When D022 TaAl3 (I4/mmm) is calculated with r2SCAN with spin–orbit coupling (remark: The undoped crystal's own electrons and holes change the coefficient by 10 μV/K or more up to 10²¹ per cm³ at 300 K, up to 10²¹ at 600 K and up to 10²¹ at 900 K, and the second set's often at heavier doping and lower temperature too. Those values, of which some even have their sign reversed, hang on the overlap, and on giving electrons and holes the same relaxation time. HSE06 gives these bands no gap), the intrinsic thermopower at room temperature is -13 uV/K, the intrinsic thermopower at 600 K is -7 uV/K and the intrinsic thermopower at 900 K is -7 uV/K. When Cd2BeO3 (Cmc21, No. 36) is calculated with HSE06, the formation enthalpy is -1.58 eV per atom. We ran r2SCAN on Ca3SbBO3 (P63/mmc, No. 194) and found that its theoretical spin-orbit-corrected direct band-gap energy is 2.69 eV. When Ra2AtBrF2 (P4mm, No. 99) is calculated with HSE06, the theoretical band gap is 4.78 eV. When Sc4Co3Al16 (P4/mmm, No. 123) is calculated with r2SCAN, the volume per atom is 15.7 Å3/atom. When BaMn2Bi2 (P-3m1, No. 164) is calculated with r2SCAN (remark: not the ground state), the formation enthalpy is -0.44 eV per atom. When Co4PdNi (Cm, No. 8) is calculated with mBEEF, the net magnetic moment μ is 1.40 μB per atom. We ran HSE06 with spin–orbit coupling on n-type carriers in Zr2InC MAX phase (P63/mmc, No. 194) and found that its Seebeck coefficient at 600 K and a carrier concentration of 1e+18 cm⁻³ is 2 uV/K, its Seebeck coefficient at 600 K and a carrier concentration of 1e+19 cm⁻³ is 2 uV/K and its Seebeck coefficient at 600 K and a carrier concentration of 1e+20 cm⁻³ is 2 uV/K. When Ta3Ti2W3 (Immm, No. 71) ([001] axis strained uniaxially by +1.6%) is calculated with HISS, the density of states within about 0.2 eV of the Fermi energy is 0.646 states/eV per atom, the ΔE vs. the undeformed cell is 2.716 meV/atom and the uniaxial stress (tension positive) is 2.807 GPa. When MoSn2 (I4/mcm, No. 140) is calculated with r2SCAN (remark: metallic, and in good metals electrons carry most of the heat), the κel at room temperature from the Wiedemann–Franz relation is 30 W/m·K, the B/G ratio is 1.51, the longitudinal sound velocity vL is 5.19 km/s, the shear sound velocity is 3.07 km/s, the Debye-averaged speed of sound is 3.40 km/s, the Debye temperature is 369 K and the amorphous limit of the lattice thermal conductivity is 0.83 W/m·K. When FeNbF6 (P-1, No. 2) is calculated with r2SCAN+U and HSE06, the total (electronic + ionic) dielectric constant is 6.4. We ran r2SCAN on La12Ni6Ge (Im-3, No. 204) and found that its average atomic basin volume of lanthanum from Bader analysis is 28.3 Å^3, its average atomic basin volume of nickel from Bader analysis is 22.6 Å^3 and its average atomic basin volume of germanium from Bader analysis is 41.8 Å^3. When Ba2Sr2In (I4/mmm, No. 139) is calculated with r2SCAN, the relative change in magnetic moment per unit volumetric strain, (dM/M)/(dV/V) is 1.32 and the bulk modulus B is 13.0 GPa. When the Zn vacancy (VZn) in AgZnPS4 (Pna21, No. 33) is calculated with HSE06 (remark: further charges may be stable), the (0/2-) defect level above the top of the valence band is 1.19 eV and the (0/2-) defect level below the bottom of the conduction band is 2.21 eV. When Sr2RuRh3Si4 (P-4m2, No. 115) is calculated with r2SCAN, the CIE 1976 lightness is 72, the CIELAB a* is 2, the colour coordinate b* is 2 and the CIELAB chroma C* is 3. We ran r2SCAN on GdMgRuB6 (P2/m, No. 10) and found that its shear modulus G is 160 GPa and its tensile modulus is 377 GPa. When n-type carriers in alpha-iodic acid is calculated with HSE06 with spin–orbit coupling, the peak relaxation-time-normalized power factor at room temperature is 4.7 ×10¹⁰ W/(m K² s), the peak relaxation-time-normalized power factor at 600 K is 13 ×10¹⁰ W/(m K² s) and the peak relaxation-time-normalized power factor at 900 K is 23 ×10¹⁰ W/(m K² s). We ran r2SCAN+rVV10 on C12H9Cl3N2Sn (P-1, No. 2) and found that its per-atom electron population of the occupied N(2p) states is 3.1, its occupied N 2p band center relative to the valence band maximum is -4.81 eV, its per-atom electron population of the occupied H(1s) states is 0.7, its occupied H 1s band center relative to the valence band maximum is -5.52 eV, its per-atom electron population of the occupied Sn(5s) states is 1.1 and its occupied Sn 5s band center relative to the valence band maximum is -8.34 eV. We ran r2SCAN+rVV10 on GaSn2Bi (R3m, No. 160) and found that its zz component of the Ga electric-field-gradient tensor in its principal axis system is 5.03 ×10²¹ V/m², its EFG asymmetry (Ga) is 0.00, its absolute value of the nuclear quadrupole coupling constant of gallium is 20.8 MHz, its frequency of the uppermost Ga NQR line is 10.4 MHz, its zz component of the Bi electric-field-gradient tensor in its principal axis system is 21.3 ×10²¹ V/m² and its EFG asymmetry (Bi) is 0.00. When TlInGeCl6 (P312, No. 149) is calculated with r2SCAN+rVV10, the energy above the hull (EAH) is 52 meV/atom, the E_coh per atom is 3.09 eV per atom, the crystallographic density Dx is 3.76 g/cm³ and the DFT+SOC formation energy is -1.186 eV per atom. When Sr3SbN (P63/mmc) is calculated with r2SCAN, the net magnetic moment μ is 0.00 μB per atom. We ran r2SCAN on MnTi3Te6 (R-3, No. 148) and found that its C15 is 4.5 GPa. When CaPdCuGa2 (I-4m2) is calculated with PET-OMAD-S (machine-learned potential) (remark: without LO-TO splitting), the maximum zone-center phonon frequency (no LO-TO splitting) is 226 cm-1. When La4CuIn3 (Pmm2, No. 25) ([010] axis strained uniaxially by -0.5%) is calculated with PBEsol, the density of states within about 0.2 eV of the Fermi energy is 1.064 states/eV per atom, the ΔE vs. the undeformed cell is 0.064 meV/atom and the uniaxial stress (tension positive) is -0.125 GPa. We ran r2SCAN on Fe6GeSi (P4/mmm, No. 123) and found that its shortest Fe–Fe distance is 2.54 Å, its shortest Fe–Si bond length is 2.54 Å and its shortest Fe–Ge bond length is 2.57 Å. When Fe3Ni2 (Immm) is calculated with r2SCAN, the reflectance at 450 nm is 58 %, the reflectance at 550 nm is 58 %, the reflectance at 633 nm is 58 % and the reflectance at 650 nm is 58 %. We ran r2SCAN+rVV10 on CH3KN2O (Pbca) and found that its per-atom electron population of the occupied N(2p) states is 4.2, its occupied N 2p band center relative to the valence band maximum is -3.69 eV, its per-atom electron population of the occupied H(1s) states is 0.5 and its occupied H 1s band center relative to the valence band maximum is -7.22 eV. Experiment gives SbI3 (R-3) a formation enthalpy of -100 kJ/mol (at 298 K). We ran RPA on rhombohedral antimony triiodide (after r2SCAN+rVV10 structural relaxation) and found that its formation enthalpy is -0.33 eV per atom. We ran r2SCAN on DyB2C2 (P4/mbm, No. 127) and found that its electronic density of states at the Fermi level N(EF) is 0.17 per eV per atom. When FeTi2Ge2 (P4/mbm, No. 127) is calculated with PBEsol, the theoretical band gap is 0.00 eV. When RbTl2CuBr5 (I4cm, No. 108) is calculated with r2SCAN+U+rVV10, the average net Bader charge per Rb atom is 0.86 e, the average net Bader charge per Tl atom is 0.72 e, the average net Bader charge per Cu atom is 0.69 e and the average net Bader charge per Br atom is -0.60 e. We ran r2SCAN on YBi12O20 (I23, No. 197) and found that its average net Bader charge per Y atom is 2.17 e, its average net Bader charge per Bi atom is 1.89 e and its average net Bader charge per O atom is -1.24 e.